Computed values

Y2AuN in Cmcm
functional: DFT-r2SCAN
mean-field estimate of the ordering temperature: 80 K
Curie–Weiss temperature: 78 K

LiZnP in F-43m
functional: DFT-HSE06
atomic volume: 15.7 A^3/atom
experimental value: volume 16.08 Å³/atom (diffraction)

B19 PtV
functional: DFT (LDA)
computed energy band gap: 0.00 eV

Cu13Ni3 in Im-3m
functional: DFT-r2SCAN
shear modulus: 60 GPa
Young's modulus (Y): 162 GPa

GeSSc in P4/nmm
functional: HISS
computed energy band gap: 0.00 eV

Cl4K2LiRb in Cmcm
functional: r2SCAN+rVV10
hole effective mass along the a axis: 2.4 m₀
b-axis hole mass mh,b: 42 m₀

cubic Cl2Sr
functional: vdW-DF2
enthalpy of formation: -2.86 eV atom⁻¹
experimental value: formation enthalpy -828.9 kJ/mol (cubic, 298 K)

Ba4InIr3O12(0 0 1) surface in C2/m, top layer a half-occupied layer of In, then O
functional: DFT-r2SCAN
magnetic moment within the atomic spheres of the uppermost Ir atoms: 0.79 Bohr magnetons